Simulation summary

Compound  Space group  Case  experiment  Functional  Result
Ca6SnN2Se  P4/mmm  -  -  r2SCAN meta-GGA  average volume per atom 22.4 Å³ per atom
TaRh3B  Pm-3m  -  -  r2SCAN meta-GGA  average volume per atom 13.4 Å³ per atom
GdCoIr₂B₂ (gadolinium cobalt iridium boride)  P6/mmm, #191  -  -  r2SCAN meta-GGA  bulk modulus B 241 GPa
CsKFe₄O₇ (cesium potassium iron oxide)  F4̄3m, #216  -  -  r2SCAN meta-GGA  ρ_calc 4.26 g/cm³; E_compound − E_competing phases 83 meV atom⁻¹; cohesive energy per atom 4.75 eV atom⁻¹
Pb₃(CO₃)₂F₂  C2/m, #12  -  -  r²SCAN+rVV10  ρ_calc 7.28 g/cm³; E_compound − E_competing phases 28 meV atom⁻¹; cohesive energy per atom 5.11 eV atom⁻¹
SrS₅O₁₆  P1, #1  -  -  HSE06 hybrid DFT  computed energy gap 7.05 eV
GeP₃  R3̄m, #166  -  volume 17.81 Å³/atom (diffraction)  r2SCAN meta-GGA  average volume per atom 18.3 Å³ per atom
periclase (MgO)  -  under biaxial strain of -1.2% in the (111) plane  unstrained MgO (Fm-3m): band gap 7.8 eV (direct)  GW (G₀W₀@PBE)  computed energy gap 7.35 eV